First-principles data

DFT-r2SCAN run on TiOF in P4/mmm, #123 finished: magnetic moment = 0.00 μ_B/atom
DFT-r2SCAN run on ZnPt3Ca2 in R-3m, #166 finished: formation energy per atom = -0.99 eV atom⁻¹
rev-vdW-DF2 run on Al2CTe in R3m, #160 (remark: without LO-TO splitting) finished: highest phonon wavenumber at q = 0 (without LO–TO splitting) = 677 cm^-1
GW (G0W0 from PBE) run on RbCaInP2 in P-4m2 finished: calculated Eg = 1.61 eV
r²SCAN+U+rVV10 run on NbMnBr6 in P-31m, #162 finished: density ρ = 4.41 g/cm^3, energy relative to the most stable decomposition products = 48 meV atom⁻¹
HSE06 without dispersion (on r²SCAN+rVV10's structures) run on TaSeCl3 in Cmce, scheme: MBD-FI, parts: layers finished: HSE06 exfoliation energy without dispersion correction = -2.9 meV/Å²
DFT-r2SCAN run on ScFeF6 in R-3, #148 finished: calculated minimum direct energy gap = 3.08 eV
RPBE run on ordered W0.25Mo0.75O2 in Cmmm, #65 finished: cell volume per atom = 11.4 Å³ per atom
DFT-r2SCAN run on KCo2In9 in P6/mmm finished: magnetic moment = 0.00 μ_B/atom
optB88-vdW run on TiS3 in P21/m, sheet, 2 layers finished: cleavage energy = 0.44 J/m2
DFT-r2SCAN run on IrLaTe in Pnma, #62 finished: density ρ = 10.25 g/cm^3, cohesive energy = 5.50 eV atom⁻¹, electronic DOS g(EF) = 0.173 per eV per atom
r²SCAN, from the Fermi surface run on La2C2I in P-1, #2 finished: average plasma frequency = 3.21 eV
r²SCAN+D4 run on HgAg2SI2 in Cmc21, #36 finished: conduction-band density of states effective mass = 0.28 m_e, minimum energy separation to the next conduction band for states near the CBM = 1.05 eV, effective electron mass mn* in the direction of lowest mass = 0.24 m_e, heaviest principal electron mass = 0.35 m_e, vertical energy gap from the conduction band edge to the next band up = 1.18 eV, m*_DOS,h = 2.17 m_e
DFT-HSE06 run on CsGaCr2O8 in P-3m1 finished: calculated Eg = 3.87 eV
DFT-r2SCAN run on D022 Al3Nb, at 10 GPa (remark: doubtful) finished: density of states N(E) averaged over approximately EF ± 0.2 eV = 0.105 states/eV per atom
DFT (LDA) run on Heusler SnPd2Ti in Fm-3m, #225 finished: cell volume per atom = 15.8 Å³ per atom
DFT-r2SCAN run on PdCs2F6 in Fm-3m, #225 finished: r2SCAN-calculated ε_inf = 2.28
r²SCAN+rVV10 run on BaIn2Br4 in Pmmn finished: effective mass of electrons = 0.60 m_e
DFT-PBEsol run on NaNCO in R3m, #160 finished: cell volume per atom = 14.2 Å³ per atom [measured: volume 13.93 Å³/atom (diffraction)]
DFT-r2SCAN run on LaIr3Zn2 in P6/mmm finished: cell volume per atom = 17.4 Å³ per atom
PBEsol+DMFT at 600 K with a fixed double counting, paramagnetic run on AlMn3 in I4/mmm, #139, double counting: fixed, kelvin: 600 finished: DMFT gap in the paramagnetic phase = 0.0 eV, largest dynamically screened local magnetic moment along a single axis in the paramagnetic phase (DMFT) = 2.8 μ_B, maximum DMFT instantaneous local moment √⟨m_z²⟩ = 3.20 μ_B
DFT-HSE06 run on CuSi2P3 in Imm2, #44 finished: calculated Eg = 0.26 eV
r²SCAN+rVV10 run on Tl2HgS2 in C2/m finished: magnetic moment = 0.00 μ_B/atom
r²SCAN+rVV10 run on Ba2SrBN3 in P4/mmm finished: cell volume per atom = 19.6 Å³ per atom
PBE+D3 run on LiInO2 in I41/amd finished: cell volume per atom = 11.2 Å³ per atom
DFT-r2SCAN run on AlZnTa in Cmcm, #63 finished: density ρ = 10.14 g/cm^3, energy relative to the most stable decomposition products = -77 meV atom⁻¹, cohesive energy = 4.68 eV atom⁻¹, electronic DOS g(EF) = 0.18 per eV per atom
r²SCAN+rVV10 run on CsTl3Te2O6 in P21, #4 finished: formation energy per atom = -1.17 eV atom⁻¹
DFT-r2SCAN run on LuOs2B3 in Cmcm finished: density ρ = 14.68 g/cm^3, energy relative to the most stable decomposition products = 61 meV atom⁻¹, cohesive energy = 7.04 eV atom⁻¹, electronic DOS g(EF) = 0.23 per eV per atom
DFT-r2SCAN run on BeNi in Fd-3m, #227 finished: cell volume per atom = 9.2 Å³ per atom
PBE+D3(BJ) run on ordered PtS0.5Se1.5 in P2/m, #10, atomically thin sheet, 1-layer finished: avg. NN distance rNN = 2.458 Å, thickness between the outermost atoms = 7.575 Å, cell parameter a = 3.683 Å, lattice constant b = 6.379 Å
DFT-r2SCAN run on W2InRbO8 in P-3m1, #164 finished: density ρ = 5.10 g/cm^3, energy relative to the most stable decomposition products = 18 meV atom⁻¹, cohesive energy = 5.73 eV atom⁻¹
r²SCANh run on β-Ca3N2 finished: calculated minimum direct energy gap = 1.93 eV, density ρ = 2.73 g/cm^3, energy relative to the most stable decomposition products = 19 meV atom⁻¹ [measured: Ca3N2 (cubic, Ia-3): density 2.54 g/cm³; Ca3N2 (α, anti-bixbyite, Ia-3): band gap 1.55 eV]